Simulation summary

We ran HSE06 on the (110) surface of IrRh2Pt (P4/mmm) (7.6 Å film) and found that its theoretical energy band gap is 0.00 eV.
We ran rVV10 on triclinic C$_{5}$H$_{5}$NTe$_{3}$ (P-1, triclinic) and found that its cell volume per atom is 15.1 Å³/atom.
We ran r2SCAN on tetragonal ScRuSn (I4/mmm, tetragonal) and found that its magnitude of C$_{Q}$(Ru) is 52.4 MHz, its highest ν$_{NQR}$(Ru) is 15.5 MHz, its zz component of the Sn electric-field-gradient tensor in its principal axis system is -1.49 ×10²¹ V/m² and its η$_{Q}$(Sn) is 0.00.
We ran r2SCAN+rVV10 on orthorhombic Cs$_{2}$MnPo$_{2}$ (Ibam, orthorhombic) and found that its magnitude of m$_{s}$(Mn) with SOC is 4.38 μB.
We ran r2SCAN on the Cu2Ge2Sm(103) surface (I4/mmm, #139) (top layer Cu, then Ge) and found that its change in distance of the outermost Cu atoms from the slab midplane on relaxation is -0.39 angstrom.
When mobile electrons in orthorhombic magnesium niobate (Pbcn, orthorhombic) is calculated with r2SCAN + spin-orbit coupling (remark: The electrons are so heavy that they may hop rather than move in bands, which the calculation assumes), the Seebeck coefficient at 900 K and a carrier concentration of 1e+18 cm⁻³ is -867 uV/K, the Seebeck coefficient at 900 K and a carrier concentration of 1e+19 cm⁻³ is -668 uV/K, the Seebeck coefficient at 900 K and a carrier concentration of 1e+20 cm⁻³ is -470 uV/K and the Seebeck coefficient at 900 K and a carrier concentration of 1e+21 cm⁻³ is -272 uV/K.
We ran r2SCAN on antifluorite diberyllium boride and found that its formation enthalpy is 0.05 eV atom⁻¹. Experiment gives it a formation enthalpy of -16.7 kcal/mol (298 K).
When Zr2S3 (P-31c) is calculated with r2SCAN, the zz component of the S electric-field-gradient tensor in its principal axis system is -1.61 ×10²¹ V/m², the η$_{Q}$(S) is 0.36, the magnitude of C$_{Q}$(S) is 2.70 MHz and the highest ν$_{NQR}$(S) is 1.38 MHz.
When AgAl5 (P-3m1) is calculated with r2SCAN, the intensity reflection coefficient at 450 nm is 87 %, the intensity reflection coefficient at 550 nm is 86 %, the intensity reflection coefficient at 633 nm is 84 % and the intensity reflection coefficient at 650 nm is 83 %.
When RhNbO4 (Cmmm) is calculated with r2SCAN, the DOS(E$_{F}$) is 0.13 per eV per atom.
When rhombohedral BiRuF$_{6}$ (R-3, rhombohedral) is calculated with r2SCAN, the energy above the ground-state hull is 69 meV per atom, the cohesive energy E$_{c}$ is 3.90 eV atom⁻¹, the mass density is 5.83 g/cm3 and the E$_{form}$ (SOC) is -2.072 eV atom⁻¹.
We ran r2SCAN+U on triclinic Ag$_{2}$CoPdF$_{6}$ (P-1, triclinic) and found that its largest magnetic moment from the spin density integrated over an atomic sphere is 2.61 μB.
We ran r2SCAN on Cu2TiSe3 (C2/m) and found that its energy above the ground-state hull is 0.0 meV per atom, its cohesive energy E$_{c}$ is 4.11 eV atom⁻¹ and its mass density is 5.83 g/cm3.
We ran r2SCAN on CuCNH2S2 (P212121) and found that its zz component of the N electric-field-gradient tensor in its principal axis system is -5.89 ×10²¹ V/m², its η$_{Q}$(N) is 0.35, its magnitude of C$_{Q}$(N) is 2.91 MHz and its highest ν$_{NQR}$(N) is 2.44 MHz.
When tetragonal Sc$_{2}$AgAu (P4/mmm, tetragonal) is calculated with r2SCAN, the Sc 3d projected DOS at the Fermi level (states/eV per Sc atom) is 0.84, the Ag 4d projected DOS at the Fermi level (states/eV per Ag atom) is 0.073 and the Au 5d projected DOS at the Fermi level (states/eV per Au atom) is 0.082.
We ran r2SCAN on YSc(BO3)2 (R-3) and found that its energy above the ground-state hull is 11 meV per atom, its cohesive energy E$_{c}$ is 7.07 eV atom⁻¹ and its mass density is 3.83 g/cm3.
When Ca4Se3S (P4/mmm) is calculated with r2SCAN and r2SCAN+rVV10, the static dielectric constant is 10.9.
When Ag2CdGeO4 (I-4) is calculated with r2SCAN, the zz component of the O electric-field-gradient tensor in its principal axis system is 6.39 ×10²¹ V/m², the η$_{Q}$(O) is 0.78, the magnitude of C$_{Q}$(O) is 3.95 MHz and the highest ν$_{NQR}$(O) is 1.08 MHz.
When mobile electrons in trigonal WMoS$_{4}$ (P-3m1, trigonal) is calculated with r2SCAN + spin-orbit coupling (remark: The undoped crystal's own electrons and holes change the coefficient by 10 μV/K or more up to 10¹⁸ per cm³ at 900 K, and the second set's often at heavier doping and lower temperature too. Those values hang on the gap, and on giving electrons and holes the same relaxation time. r2SCAN usually makes a gap too narrow. HSE06 gives these bands a gap of 1.33 eV), the Seebeck coefficient at 900 K and a carrier concentration of 1e+18 cm⁻³ is -523 uV/K, the Seebeck coefficient at 900 K and a carrier concentration of 1e+19 cm⁻³ is -536 uV/K, the Seebeck coefficient at 900 K and a carrier concentration of 1e+20 cm⁻³ is -342 uV/K and the Seebeck coefficient at 900 K and a carrier concentration of 1e+21 cm⁻³ is -155 uV/K.
When tetragonal YRuRhGe$_{2}$ (I-4m2, tetragonal) is calculated with r2SCAN, the ε$_{2}$ at 0.5 eV excluding the intraband (Drude) term is 18, the ε$_{2}$ at 0.75 eV excluding the intraband (Drude) term is 25, the ε$_{2}$ at 1 eV excluding the intraband (Drude) term is 15, the ε$_{2}$ at 1.25 eV excluding the intraband (Drude) term is 15, the ε$_{2}$ at 1.5 eV excluding the intraband (Drude) term is 16 and the ε$_{2}$ at 2 eV excluding the intraband (Drude) term is 18.
We ran r2SCAN+rVV10 on tetragonal In$_{2}$SnTe(110) surface (I-42d, tetragonal) (terminated by In over SnTe, from the bulk band edges) and found that its surface ionization potential is 4.65 eV.
We ran SG4 on monoclinic PdHF$_{6}$ (C2/m, monoclinic) (remark: doubtful: the average over energy may be far from the value at the Fermi level itself, and can even change the other way) and found that its average DOS within approximately ±0.2 eV of the Fermi level is 0.749 states/eV per atom.
When monoclinic tungsten mononitride (C2/m, monoclinic) is calculated with PBEsol, the d$_{min}$(W–any atom) is 2.069 angstrom.
When tetragonal CaIr$_{2}$AlSi (P4/nmm, tetragonal) is calculated with r2SCAN, the unscreened plasma energy of the conduction electrons is 4.25 eV, the lowest principal unscreened plasma frequency is 4.18 eV, the energy of the lowest-lying plasmon is 18.74 eV, the solar absorptance at zero transmittance is 43 %, the luminous transmittance of a 10 nm thick film is 25 % and the spectral width of the indefinite-permittivity range is 0.00 eV.
We ran r2SCAN+rVV10 on triclinic C$_{18}$H$_{28}$FeN$_{14}$O$_{2}$Se$_{2}$ (P-1, triclinic) and found that its energy above the ground-state hull is 198 meV per atom, its cohesive energy E$_{c}$ is 4.54 eV atom⁻¹ and its mass density is 1.84 g/cm3.
We ran r2SCAN+rVV10 on orthorhombic KCuCm$_{2}$Se$_{4}$ (Cmcm, orthorhombic) and found that its energy above the ground-state hull is 0.0 meV per atom, its cohesive energy E$_{c}$ is 4.69 eV atom⁻¹, its mass density is 7.21 g/cm3, its total magnetic moment is 0.00 μB per formula unit and its E$_{form}$ (SOC) is -1.654 eV atom⁻¹.
When a-Co$_{0.59}$Ni$_{0.22}$Hf$_{0.19}$ is calculated with r2SCAN (remark: a learned potential made the glass), the ρ is 10.710 g/cm3 and the per-atom formation energy is -0.096 eV atom⁻¹.
When a two-dimensional crystal of monoclinic NiTa$_{2}$Se$_{6}$ (C2/m, monoclinic) (2 layers) is calculated with BEEF-vdW, the average DOS within approximately ±0.2 eV of the Fermi level is 0.191 states/eV per atom.
When cubic bismuth iridate (Fd-3m, cubic) (+0.75% biaxial strain in the (111) plane) is calculated with r2SCAN, the unit cell dimension a is 10.39 angstrom, the mass density is 10.83 g/cm3, the mean distance to the closest neighbouring atom is 2.081 angstrom, the minimum first-shell distance around Ir is 2.012 angstrom, the maximum first-shell bond length around iridium is 2.028 angstrom and the ε$_{zz}$ (z normal to the (111) plane) is -0.659 %. In the lab, unstrained Bi2Ir2O7 (cubic pyrochlore, Fd-3m) shows a = 10.325 Å (powder, quoted from earlier report).
When orthorhombic LaBi$_{2}$Sb$_{2}$(001) surface (Cmcm, orthorhombic) (7.1 Å film) is calculated with HSE06 (remark: doubtful: it includes the strain energy of another functional's geometry), the specific surface energy is 0.44 J/m^2.
We ran r2SCAN+rVV10 on monoclinic C$_{14}$H$_{13}$N$_{3}$O (P2$_{1}$, monoclinic) and found that its b-axis hole effective mass is 2.8 m_e, its hole effective mass at 7° from the a axis is 4.5 m_e and its hole effective mass at 7° from the normal to the ab plane is 26 m_e.
When Fe2NiCu (P4mm) is calculated with r2SCAN, the Fe 3d PDOS per atom integrated over occupied states is 6.7, the occupied Fe 3d band center relative to the Fermi level is -2.83 eV, the Ni 3d PDOS per atom integrated over occupied states is 8.9, the occupied Ni 3d band center relative to the Fermi level is -1.93 eV, the Cu 3d PDOS per atom integrated over occupied states is 9.7 and the occupied Cu 3d band center relative to the Fermi level is -3.25 eV.